First-principles data

Formula	Symmetry	Theory	Remark	Result	lab value
Na5SnAs3	P21/c	DFT (r2SCAN)	-	energy above hull 0.0 meV/atom; cohesive energy 2.47 eV/atom; density 3.45 g/cm³; formation energy with spin-orbit coupling -0.556 eV/atom	-
Rb₄Sr₃UO₈	R-3m	DFT (r2SCAN)	-	energy above hull 45 meV/atom; cohesive energy 4.86 eV/atom; density 5.30 g/cm³; formation energy with spin-orbit coupling -2.592 eV/atom	-
BaCaMgAsP	Cmc2₁	r2SCAN+rVV10	-	energy above hull 4 meV/atom; cohesive energy 3.87 eV/atom; density 3.76 g/cm³	-
Ba₂NpCl₈	C2/m	r2SCAN+rVV10	-	energy above hull 27 meV/atom; cohesive energy 4.42 eV/atom; density 4.46 g/cm³; formation energy with spin-orbit coupling -2.615 eV/atom	-
NaTlBa2Br6	R3	r2SCAN+rVV10	-	energy above hull 103 meV/atom; cohesive energy 3.67 eV/atom; density 4.22 g/cm³; formation energy with spin-orbit coupling -1.963 eV/atom	-
KTl2In3Cl6	C2/m	r2SCAN+rVV10	-	energy above hull 85 meV/atom; cohesive energy 3.02 eV/atom; density 4.41 g/cm³; formation energy with spin-orbit coupling -1.196 eV/atom	-
NH₄Be(NH₃)F₃·NH₃	P2₁2₁2₁	r2SCAN+rVV10	-	energy above hull 2 meV/atom; cohesive energy 3.77 eV/atom; density 1.45 g/cm³	-
NaInPu2Cl8	P2/m	r2SCAN+U	-	energy above hull 61 meV/atom; density 3.97 g/cm³	-
KNa₃Th₂Te₆	C2/m	r2SCAN+rVV10	-	energy above hull 46 meV/atom; cohesive energy 4.01 eV/atom; density 5.39 g/cm³; formation energy with spin-orbit coupling -1.333 eV/atom	-
hocartite (Ag₂FeSnS₄)	-	DFT (r2SCAN)	-	energy above hull 26 meV/atom; cohesive energy 3.57 eV/atom; density 4.71 g/cm³; formation energy with spin-orbit coupling -0.379 eV/atom	density = 4.77 g/cm³ (hocartite, tetragonal), formation enthalpy = -345.3 kJ/mol (powder, 298 K, solid-state EMF at 450-514 K)
KCaNpCl₆	P-31c	r2SCAN+rVV10	-	energy above hull 62 meV/atom; cohesive energy 4.30 eV/atom; density 3.10 g/cm³; formation energy with spin-orbit coupling -2.496 eV/atom	-
MgCoF₄	I4₁md	r2SCAN+U	-	energy above hull 2 meV/atom; density 3.91 g/cm³	-
Cs5AmO6	C2/m	DFT (r2SCAN)	-	energy above hull 0.0 meV/atom; cohesive energy 3.68 eV/atom; density 5.90 g/cm³; formation energy with spin-orbit coupling -1.873 eV/atom	-
LaYIrO₆	P-31c	DFT (r2SCAN)	-	energy above hull 64 meV/atom; cohesive energy 6.01 eV/atom; density 6.46 g/cm³; formation energy with spin-orbit coupling -2.437 eV/atom	-
Sr₂SmCu₂TaO₈	P4/mmm	DFT (r2SCAN)	4f levels left out	energy above hull 20 meV/atom; density 7.14 g/cm³; net moment without 4f moments 0.00 μB per formula unit; formation energy with spin-orbit coupling -2.636 eV/atom	-
LiPu₂S₃	Immm	DFT (r2SCAN)	-	energy above hull 34 meV/atom; cohesive energy 4.82 eV/atom; density 7.29 g/cm³	-
LiMgInMo₃O₁₂	P-1	DFT (r2SCAN)	-	energy above hull 0.0 meV/atom; cohesive energy 5.40 eV/atom; density 3.90 g/cm³	-
KP₂TeO₈	P-3	DFT (r2SCAN)	-	energy above hull 59 meV/atom; cohesive energy 4.63 eV/atom; density 3.40 g/cm³; formation energy with spin-orbit coupling -1.906 eV/atom	-
Rb3LiZn2F8	P-3m1	DFT (r2SCAN)	-	energy above hull 83 meV/atom; cohesive energy 3.79 eV/atom; density 3.99 g/cm³	-
Cs₂NaPuF₆	Fm-3m	DFT (r2SCAN)	-	energy above hull 6 meV/atom; cohesive energy 4.53 eV/atom; density 5.55 g/cm³; formation energy with spin-orbit coupling -3.420 eV/atom	-
HoCoO3	Pnma	r2SCAN+U	4f levels left out	energy above hull 0.0 meV/atom; density 8.93 g/cm³	-
BaO	P6₃/mmc	DFT (r2SCAN)	-	energy above hull 10 meV/atom; cohesive energy 5.19 eV/atom; density 6.05 g/cm³	BaO (Fm-3m): cohesive energy = 5.09 eV per atom; BaO (halite type, Fm-3m): density = 6.02 g/cm³
CsPb(BF₄)Cl₂	P-4m2	DFT (r2SCAN)	-	energy above hull 21 meV/atom; cohesive energy 4.38 eV/atom; density 4.14 g/cm³; formation energy with spin-orbit coupling -2.582 eV/atom	-
C₈H₁₆LiNO	P-1	r2SCAN+rVV10	-	energy above hull 214 meV/atom; cohesive energy 4.18 eV/atom; density 1.09 g/cm³	-